Ag3Se4V in Pmn21
functional: HSE06
theoretical band gap: 1.03 eV

pyrochlore O7Sm2Sn2
functional: r2SCAN
remark: 4f levels left out
energy above hull: 0.0 meV/atom
density: 7.41 g/cm³
formation energy with spin-orbit coupling: -2.816 eV/atom
lab value: formation enthalpy -3059 kJ/mol (drop solution calorimetry with the oxides' enthalpies)

BFe2O4 in Pc
functional: r²SCAN+U
net moment: 0.00 μB/atom

Ag3Al2Y in Cmmm
functional: r2SCAN
absorption of a small sphere in water (400 to 700 nm): 18 μm²/μm³
absorption of a small sphere in water (700 to 1350 nm): 8.2 μm²/μm³

AlCr3Mn2S8 in R-3m
functional: r2SCAN
mean phonon frequency (Mn): 175 cm-1
mean phonon frequency (Al): 279 cm-1
mean phonon frequency (Cr): 236 cm-1
mean phonon frequency (S): 268 cm-1

AgC2Rb in P4/mmm
functional: HSE06
theoretical least direct gap: 3.76 eV
theoretical band gap with spin-orbit coupling: 3.52 eV

In2PBi in I-42d
functional: PBEsol
lowest optical phonon at the zone centre (negative if imaginary): 31.70 cm⁻¹

SrTa2O3(PO4)2 in R-3m, electrons
functional: r²SCAN + SOC
Seebeck coefficient at 600 K (doping 1e+18 per cm³): -617 μV/K
Seebeck coefficient at 600 K (doping 1e+19 per cm³): -420 μV/K
Seebeck coefficient at 600 K (doping 1e+20 per cm³): -234 μV/K
Seebeck coefficient at 600 K (doping 1e+21 per cm³): -138 μV/K